At the r²SCAN level, Na3Cd3ReO8 (R-3m) shows a computed smallest direct gap of 2.08 eV and a computed fundamental gap including spin–orbit effects of 1.96 eV.
According to r²SCAN+rVV10, cinnabar (mercury sulfide) has a thermal pressure coefficient along the a axis at room temperature of 1.2 MPa/K, a thermal pressure coefficient along the b axis at room temperature of 1.2 MPa/K and a compressive thermal stress along c per unit temperature rise in a fixed cell at room temperature of 1.6 MPa/K.
According to r²SCAN+U, LiLa2WO6 (P21/c) has a La 5d PDOS per atom integrated over occupied states of 1.1, an occupied La 5d band centre relative to the VBM of -4.74 eV, a La 4f PDOS per atom integrated over occupied states of 0.2, an occupied La 4f band centre relative to the VBM of -3.68 eV, a W 5d PDOS per atom integrated over occupied states of 3.2 and an occupied W 5d band centre relative to the VBM of -5.38 eV.
According to HSE06, Cs2Li14Pb3O14 (Immm) has a computed bandgap energy of 3.39 eV.
At the HSE06 level, yttrium sulfide (Y2S3) (Fddd) shows a computed smallest direct gap of 2.819 eV. Experimentally, Y2S3 (monoclinic, P21/m) has a band gap of 2.58 eV.
At the HSEsol level, Bi3O4Cl (C2/c) shows an atomic volume of 18.4 A^3/atom. In the lab, it shows a volume of 18.66 Å³/atom (293 K, diffraction).
At the HSE06 level, Cs2Li4UO6 (P-3m1) shows a formation energy per atom of -2.19 eV per atom.
At the r²SCAN level, MgPd2Zn (P4/mmm) (remark: metallic, and in good metals electrons carry most of the heat) shows a κ_el at room temperature from the Wiedemann–Franz relation of 180 W/mK, a B/G ratio of 2.40, a longitudinal sound velocity of 4.82 km s⁻¹, a speed of sound (transverse waves) of 2.49 km s⁻¹, an average elastic wave velocity v_m of 2.79 km s⁻¹, a Debye temperature of 338 K and a minimum lattice thermal conductivity κ_min of 0.91 W/mK.
At the r²SCAN level, MoGa2B (P4/nmm) shows an atomic volume of 14.7 A^3/atom.
At the r²SCAN+U level, YUO4 (R-3m) shows an E_hull of 0.0 meV atom⁻¹ and a ρ of 8.42 g/cc.
According to r²SCAN+rVV10, Sc5GeTe5 (C2/m) has a scandium 3d density of states at the Fermi energy per eV per scandium atom of 0.50, a germanium 4s density of states at the Fermi energy per eV per germanium atom of 0.001, a germanium 4p density of states at the Fermi energy per eV per germanium atom of 0.059, a tellurium 5s density of states at the Fermi energy per eV per tellurium atom of 0.001 and a tellurium 5p density of states at the Fermi energy per eV per tellurium atom of 0.039.
According to r²SCAN, the (100) surface of SrErPt4 (F-43m) (another cut) has a surface energy σ of 1.42 J m-2.